{"compound": "KBe2BO3F2", "space_group": "R32", "system": "-2.25% biaxial strain in the (10-10) plane", "method": "DFT-LDA", "calculated minimum direct band gap [eV]": 6.129, "lab value": "unstrained KBe2BO3F2 (R32): optical gap 8.43 eV (UV absorption edge)"}
{"compound": "KNaAg2Te2", "space_group": "P-3m1", "method": "r2SCANh", "calculated minimum direct band gap [eV]": 1.445}
{"compound": "francium rubidium bromide Fr₄RbBr₅", "space_group": "Immm", "system": "(001) surface, t_film = 12.8 Å", "method": "HSE06 hybrid DFT", "calculated minimum direct band gap [eV]": 4.454}
{"compound": "Ba₄SbBr₅(110) surface", "space_group": "C2/m", "system": "t_film = 4.7 Å", "method": "HSE06 hybrid DFT", "calculated minimum direct band gap [eV]": 1.558}
{"compound": "Ta₄Fe₂NiPtSn₄", "space_group": "I4̄", "method": "DFT (PBEsol)", "calculated minimum direct band gap [eV]": 1.067}
{"compound": "Ag2HgSiS2Se2", "space_group": "Fmm2", "method": "HSE06 hybrid DFT", "calculated minimum direct band gap [eV]": 1.349, "harmonic average of the effective mass of holes over crystal directions [m_0]": 0.673}
{"compound": "MgCd₂STe₂", "space_group": "P3m1", "method": "DD-RSH-CAM", "calculated minimum direct band gap [eV]": 1.987}
{"compound": "barium gold oxide BaAu₂O₄", "space_group": "I4₁/a", "system": "uniaxial strain ∥ [001]: +2.4%", "method": "WC", "calculated minimum direct band gap [eV]": 1.440}
{"compound": "Mg₃CdSSeTe₂", "space_group": "Cm", "method": "mBJ", "calculated minimum direct band gap [eV]": 2.596}
{"compound": "PtHgS2", "space_group": "P3m1", "method": "vdW-DF-cx", "remark": "doubtful: it relaxed to a cell whose proportions differ from the given one's by over 8%", "calculated minimum direct band gap [eV]": 0.508}
{"compound": "β-cristobalite-type germanium oxide", "space_group": "I4̄2d", "method": "DFT (PBEsol)", "calculated minimum direct band gap [eV]": 4.022, "lab value": "GeO2 (rutile, P42/mnm): band gap 4.68 eV"}
{"compound": "boron nitride", "space_group": "F4̄3m", "method": "rSCAN", "calculated minimum direct band gap [eV]": 9.502, "lab value": "BN (hexagonal (h-BN), P63/mmc): smallest direct gap 6.4 eV (film, 300 K, photocurrent spectroscopy)"}
{"compound": "bismuth antimonate", "space_group": "Cm", "method": "DFT (PBEsol)", "calculated minimum direct band gap [eV]": 2.798}
{"compound": "Pb₅S₄Te", "space_group": "R3̄m", "method": "HISS", "calculated minimum direct band gap [eV]": 1.007}
{"compound": "indium aluminum nitride InAl₃N₄", "space_group": "P3m1", "system": "cell parameters taken from GaAl₃N₄", "method": "HSE06 hybrid DFT", "calculated minimum direct band gap [eV]": 2.973}
{"compound": "K2Pd3Te4", "space_group": "Fmmm", "method": "GW (G0W0@r2SCAN)", "calculated minimum direct band gap [eV]": 1.276}